First-principles data

Q: What does HSE06 hybrid DFT give for potassium scandium oxide (KScO2) [I-42d]?
A: The volume is 17.9 Å³ per atom.

Task: estimate the DFT-LDA result for SO2 [P1].
Answer: volume 13.4 Å³ per atom
When SO2 (Aea2) is measured, the volume is 18.45 Å³/atom (143 K, diffraction).

Task: estimate the r2SCAN meta-GGA result for Sr3Ni2Al7 [R-3m].
Answer: volume 20.3 Å³ per atom

Q: What does r2SCAN meta-GGA give for intermetallic PtCuIn [P4/nmm]?
A: The volume is 16.7 Å³ per atom.

Q: What does r2SCAN+U give for BaPb3Fe2Nb2O12 [Aem2]?
A: The volume is 13.2 Å³ per atom.

Q: What does r2SCAN+SOC give for CaCuAsN [P4/nmm]?
A: The volume is 15.7 Å³ per atom.

Task: estimate the r2SCAN meta-GGA result for intermetallic La2Ni2Cu [P4/mbm].
Answer: volume 20.6 Å³ per atom

Task: estimate the vdW-DF3-opt1 result for NiAs-type titanium monoarsenide [P6_3/mmc] (at 2 GPa).
Answer: volume 17.1 Å³ per atom

Task: estimate the DFT (PBEsol) result for ScSe (scandium monoselenide) [P-6m2].
Answer: volume 19.9 Å³ per atom
When ScSe (Fm-3m) is measured, the volume is 20.09 Å³/atom (diffraction).

Task: estimate the r2SCAN+rVV10 result for strontium platinum antimonide (Sr2Pt2Sb) [Immm].
Answer: volume 24.5 Å³ per atom

Q: What does r2SCAN+rVV10 give for C12H6N2O2S2 [P2_1/c]?
A: The volume is 11.1 Å³ per atom.
In the lab, it shows a volume of 11.47 Å³/atom (171 K, diffraction).

Task: estimate the r2SCAN+rVV10 result for Ga5Al10Sb8As7 [C2].
Answer: volume 25.8 Å³ per atom

Task: estimate the MACE-MPA-0 (machine-learned potential) result for intermetallic Ta2Nb2NiPd [P4mm].
Answer: volume 16.4 Å³ per atom

Task: estimate the r2SCAN meta-GGA result for ScNiF6 [R-3].
Answer: volume 12.9 Å³ per atom

Task: estimate the r2SCAN+U result for rubidium uranium neptunium oxide (Rb4U3NpO12) [Im-3m].
Answer: volume 16.2 Å³ per atom

Task: estimate the MS-B86bl result for ordered K2S0.5Se0.5 [P4/mmm].
Answer: volume 38.4 Å³ per atom